First-principles data

We ran r2SCAN on the Ag-Zn-Al compound Ag₄Zn₃Al [No. 123] and found that its resistivity times mean free path along worst axis is 11.6 ×10⁻¹⁶ Ω m².
When Zn2P2O7 [P-1] is calculated with r2SCAN, the electrons per atom (filled shells, Zn 3d) is 10, the band centre from the valence band top (filled shells, Zn 3d) is -4.02 eV, the electrons per atom (filled shells, P 3p) is 1.1, the band centre from the valence band top (filled shells, P 3p) is -5.84 eV, the electrons per atom (filled shells, O 2p) is 5.1 and the band centre from the valence band top (filled shells, O 2p) is -3.35 eV.
We ran r2SCAN+rVV10 with HSE06 band edges on Sbᵢ in ordered Ga₀.₂₅Al₀.₇₅Sb [No. 215] (growth conditions giving the lowest defect formation energy) and found that its formation energy with Fermi level in mid gap is 3.18 eV.
We ran r2SCAN on the strontium ruthenium iridium boride SrRuIrB₂ [No. 119] and found that its quadrupole coupling size (Ru) is 150 MHz, its highest NQR line (Ru) is 45.1 MHz, its field gradient Vzz (B) is 1.81 ×10²¹ V/m², its quadrupole coupling size (B) is 1.77 MHz and its highest NQR line (B) is 0.887 MHz.
We ran HSE06 on orthorhombic PdS2 [Pbca] and found that its computed least direct gap is 1.73 eV and its computed band gap with spin-orbit coupling is 0.86 eV. In experiments on it, the band gap is 0.7 eV.
We ran r2SCAN+rVV10 with HSE06 band edges on Zn on Cu's site in CuMgInTe3 [Cm] (in the growth that favours it most) and found that its formation energy with Fermi level in mid gap is 0.26 eV.
When CGa₄Cl₆O [No. 160] is calculated with r2SCAN+D3(BJ), the hole mass (harmonic mean over directions) is 1.126 m_e.
We ran HSE06 on EuHfO3Cl [C2/m] and found that its computed band gap is 3.14 eV.
When the V-Cr-Al compound V₂CrAl [No. 123] is calculated with r2SCAN, the volume is 13.8 Å³ per atom.
We ran r2SCAN+rVV10 shifted to the HSE06 gap on C₆H₇BrO₃ [No. 19] and found that its onset of direct absorption at 1 per μm is 5.53 eV, its computed onset above band gap is 0.17 eV, its onset of direct absorption at 10 per μm is 5.62 eV, its direct absorption at 589 nm is 0.00 per μm and its efficiency of an ideal solar cell 0.5 μm thick by direct absorption is 0.0 %.
We ran r2SCAN + spin-orbit coupling on the Ru-Rh-Pt compound RuRhPt₄ [No. 123] and found that its magnetic anisotropy constant is -1.24 MJ/m³ and its magnetic anisotropy energy is -0.69 meV per magnetic atom.
When In2Se [P-3m1] (-1.5% biaxial strain in the (11-20) plane) is calculated with r2SCAN, the lowest optical phonon at the zone centre (negative if imaginary) is 75.57 cm⁻¹.
When the magnesium aluminum antimonide Mg₅Al₂Sb₆ [No. 55] is calculated with r2SCAN+rVV10, the elastic constant (C11) is 69.0 GPa, the elastic constant (C12) is 36.8 GPa, the elastic constant (C13) is 21.3 GPa, the elastic constant (C22) is 78.3 GPa, the elastic constant (C23) is 32.3 GPa and the elastic constant (C33) is 93.3 GPa.
When the cerium rhodium oxide CeRh₂O₅ [No. 62] is calculated with r2SCAN + spin-orbit coupling, the r2SCAN gap with the coupling is 0.66 eV.
When the cubic CdSe (110)/cubic ZnGa₂O₄ (110) heterojunction is calculated with r2SCAN+rVV10 with HSE06 band edges, the valence offset (film less substrate) is 2.22 eV and the conduction offset (film less substrate) is -0.814 eV.
We ran r2SCAN on PbCd2STe2 [Imm2] (+1.5% biaxial strain in the (001) plane) and found that its energy relative to the unstrained cell is 1.233 meV/atom and its mean in-plane stress, positive in tension is 0.391 GPa.